monoclinic BaSi3P2Se4 (C2); r²SCAN+rVV10; crystal density 4.04 g/cm3; decomposition energy (negative if stable) 26 meV atom⁻¹; cohesive energy per atom 4.24 eV/atom
NbON (Pmmn); r²SCAN+D4; electron band mass 0.48 m₀
orthorhombic V2O5 (Fdd2); r²SCAN; crystal density 2.17 g/cm3; cohesive energy per atom 5.79 eV/atom; vs measured: V2O5 (Pmmn): density = 3.4 g/cm³ (given as relative density); V2O5 (orthorhombic, Pmmn): cohesive energy = 3802 kJ/mol (atomization energy at 0 K)
KLiMoO4 (Cc); r²SCAN; calculated Eg (direct) 5.01 eV
hexagonal Na3Nb3O12B2 (P-62m); HSE06; calculated Eg (direct) 3.44 eV
rhombohedral FeCaO3 (R-3c); r²SCAN+U; largest site-resolved magnetic moment 3.48 μB; saturation magnetisation μ_0M_s 0.87 T; magnitude of the spin polarisation of the Fermi-level density of states 100 %; energy gain of the FM state over the most stable alternative spin configuration 11 meV per magnetic atom; vs measured: FeCaO3 (Pnma): ordered moment = 3.5 μB (for Fe, the larger of two Fe moments, in a spiral model, at 15 K, by neutron diffraction, on a powder)
K2NiF4-type SnBa2O4, at 1.5 GPa; PBEsol; volume per atom 16.0 Å^3/atom; vs measured: SnBa2O4 (I4/mmm) at ambient pressure: volume = 16.17 Å³/atom (diffraction)
B2 RhY (Pm-3m); r²SCAN; electron-phonon coupling parameter 0.104; average distance an electron travels between collisions at room temperature 25.67 nm
tetragonal MoVTi (I4mm); PBE; volume per atom 15.3 Å^3/atom
LiScAl6 (Fm-3m); MS2 (remark: doubtful: it includes the strain energy of another functional's geometry); heat of formation -0.28 eV/atom
L21 GaPd2Sc; LDA; frequency of the lowest Γ-point optical mode (negative values denote imaginary frequencies) 101.0 cm⁻¹
Nb5Si3C Nowotny phase; r²SCAN; magnetic moment per atom 0.00 Bohr magnetons per atom
trigonal Tc2Fe2Ni2O9 (P-3c1); r²SCAN+U; volume per atom 10.4 Å^3/atom
Al2MgSe4 spinel; PET-MAD-S 1.6 (machine-learned potential); longitudinal wave speed cL in a polycrystal 5.164 km s⁻¹; transverse sound velocity vt of the polycrystalline aggregate 2.737 km s⁻¹; elastic-constant Debye temperature TD 324.0 K
hydrophilite (CaCl2); r²SCAN+rVV10; lowest optical phonon frequency 61 cm⁻¹; highest phonon frequency 325 cm⁻¹
tetragonal V3B2 (P4/mbm); PBE; bulk modulus K 257 GPa